r2SCAN meta-GGA run on HfSb3Zr2 (Cmcm, no. 63) finished: hydrostatic bulk modulus = 95.3 GPa
r2SCAN meta-GGA run on Ba2Hf3O8 (C2/m, no. 12), at 600 kelvin finished: κL along a in a single 100 nm grain = 1.6 W/(m K), phonon thermal conductivity in the b direction inside one 100 nm grain = 2.3 W/(m K), grain-interior phonon thermal conductivity parallel to c at 100 nm grain size = 2.6 W/(m K)
r2SCAN meta-GGA run on ordered In0.875Al0.125Sb (F-43m, no. 216) finished: bandgap temperature coefficient dE_g/dT at 300 K = -0.30 meV/K, zero-point renormalisation (ZPR) of Eg = -37 meV, total bandgap shift (zero-point + thermal) at 300 K = -102 meV, band gap shift ΔEg at 300 K relative to 0 K = -65 meV, mean ε∞ = 14.40
r2SCAN meta-GGA run on Fe13O32V8 (C2/m, no. 12) finished: atomic volume = 10.8 A^3/atom
r2SCAN+rVV10, against HSE06's band edges run on HgSe3Zn2 (Cc, no. 9), bismuth replacing selenium finished: donor ionisation energy (EC − ED) = 0.92 eV, acceptor CTL w.r.t. VBM = 0.85 eV, deepest defect level measured from the nearest band edge = 0.59 eV
HSE06 hybrid DFT run on CaGaHSn (P3m1, no. 156) finished: computed band-gap energy = 0.69 eV
GLLB-SC run on zircon-type scandium orthovanadate, under an applied pressure of 6 GPa finished: computed direct band gap = 4.716 eV [measured: ScVO4 (I41/amd) at ambient pressure: optical gap = 3.49 eV (77 K, lowest band of the luminescence excitation spectrum)]
r2SCAN+U run on Na2Ti3Cl8 (C2/m) finished: r.m.s. amplitude of vibration of sodium parallel to the a axis at 298 K = 0.166 Å, square root of the b-axis mean-square displacement of Na at 298 K = 0.167 Å, root-mean-square displacement of sodium along the c axis at 298 K = 0.156 Å, r.m.s. amplitude of vibration of titanium parallel to the a axis at 298 K = 0.122 Å, square root of the b-axis mean-square displacement of Ti at 298 K = 0.123 Å, root-mean-square displacement of titanium along the c axis at 298 K = 0.126 Å
r2SCAN meta-GGA run on Al2CS (I-42d, no. 122) finished: powder SHG coefficient = 7.49 pm/V, largest nonlinear optical coefficient d with fundamental and second harmonic polarised in the same direction = 10.2 pm/V, Miller δ = 0.059 pm/V
r2SCAN and r2SCAN+rVV10 run on tin dithiocyanate (P-1, no. 2) finished: low-frequency dielectric constant = 14.8
r2SCAN meta-GGA run on As3CV5 (P6_3/mcm, no. 193), (10-11) facet finished: WF = 4.31 eV
PET-OMat-S (machine-learned potential) run on V5MnRu6 (Cmmm) (remark: not the ground state) finished: atomic volume = 13.6 A^3/atom
r2SCAN meta-GGA run on Cr2FeMnN (P4/mmm, no. 123) finished: compression modulus = 138 GPa
r2SCAN+rVV10 run on AcCs3Te6U2 (C2/m, no. 12) finished: number of 5f electrons per uranium atom in filled states = 3.2, U 5f-band center vs. VBM (occupied states) = -0.17 eV, number of 5s electrons per tellurium atom in filled states = 1.7, Te 5s-band center vs. VBM (occupied states) = -11.13 eV, number of 5p electrons per tellurium atom in filled states = 4.7, Te 5p-band center vs. VBM (occupied states) = -2.62 eV
GFN1-xTB (tight binding) run on NbS2 (Pa-3) (remark: doubtful: this method may have relaxed the cell to another structure than the given one) finished: modulus of rigidity (Hill average) = 18.21 GPa, polycrystalline Young's modulus (Hill) = 50.50 GPa, energy difference ΔE with respect to the R3m phase = 7.55 meV atom⁻¹
r2SCAN meta-GGA run on Ca4Zn3 (R-3m, no. 166) (remark: metallic, and in good metals electrons carry most of the heat) finished: B/G = 1.61, speed of longitudinal sound waves = 4.14 km/s, transverse sound velocity = 2.41 km/s, average sound velocity = 2.68 km/s, Debye characteristic temperature = 263 K, minimum lattice thermal conductivity = 0.54 W/(m K)
LDA (VWN) run on TiTe (Pnma) finished: density of states within about 0.2 eV of the Fermi energy = 0.751 states/eV per atom
r2SCAN meta-GGA run on CaO6TeTi (P312, no. 149), (11-20) facet, outermost layer 2 O, subsurface O, from the bulk band edges finished: conduction band minimum below the vacuum level = 4.88 eV
r2SCAN meta-GGA run on Au3Ra4 (C2/m, no. 12) finished: luminous transmittance of a 10 nm thick film = 50 %, width of the photon-energy range with hyperbolic dispersion = 0.00 eV, average interband dielectric loss factor ε″ over the 800–2500 nm band = 24
rev-vdW-DF2 run on Bi2InTe4 (R-3m, no. 166), 20% unlike-species pairs, R-3m ordering finished: E_form = -0.21 eV/atom
r2SCAN meta-GGA run on CoSiTi (Pnma, no. 62) finished: compression modulus = 186 GPa
r2SCAN meta-GGA run on CuZn3Zr3 (Imm2, no. 44) finished: resistivity–mean free path product along the worst axis = 42.6 ×10⁻¹⁶ Ω m², spin polarization of the current = 19 %
r2SCAN+rVV10 run on amorphous Ge19Sn5Se76 (remark: a learned potential made the glass; this method failed its lab check; its conductivities tend to be low) finished: Allen-Feldman thermal conductivity at 600 K = 0.136 W/(m K)
DD-RSH-CAM run on Ba2SrAs4 (Fdd2), As vacancy, site 16b at 0.09 0.33 1.0 (remark: further charges may be stable) finished: (+/0) defect level above the top of the valence band = 1.23 eV, (+/0) defect level below the bottom of the conduction band = 0.02 eV
r2SCAN meta-GGA run on Ba6Sr8Ir (R-3) finished: net spin magnetic moment including spin–orbit interaction = 0.63 μB per formula unit
r2SCAN meta-GGA run on Li10N3At (P-6m2) finished: atomic volume = 13.6 A^3/atom
r2SCAN with HSE06 band edges run on BiO4Sc (Cmmm, no. 65), tin replacing bismuth (remark: further charges may be stable) finished: unpaired electron count at charge 0 = 1, unpaired electron count at charge -1 = 0.00
r2SCAN meta-GGA run on Cu5Zr3 (P4/mmm, no. 123) finished: net magnetic moment μ = 0.00 Bohr magnetons per atom
r2SCAN meta-GGA run on Ag6BaIn12 (R-3m, no. 166) finished: minimum Ag–In interatomic distance = 2.80 Å, minimum Ba–In interatomic distance = 3.65 Å
WC run on Hf2Sn (I4/mmm, no. 139), -1.5% isotropic strain within the (001) plane finished: average Fermi velocity = 3.338 10⁵ m/s
r2SCAN+rVV10 run on C16H17NO2 (P-1) finished: zz component of the N electric-field-gradient tensor in its principal axis system = -6.08 ×10²¹ V/m², asymmetry parameter η of the N EFG tensor = 0.07, unsigned quadrupole coupling constant (QCC) of N = 3.00 MHz, highest nuclear quadrupole resonance frequency of nitrogen = 2.30 MHz
HSE06 hybrid DFT run on amorphous GeO (atomic ratio Ge:O = 33.3:66.7), zirconium replacing germanium (remark: this method failed its lab check; a learned potential made the glass) finished: site-to-site standard deviation of the ε(+1/0) transition level relative to the valence band maximum = 0.28 eV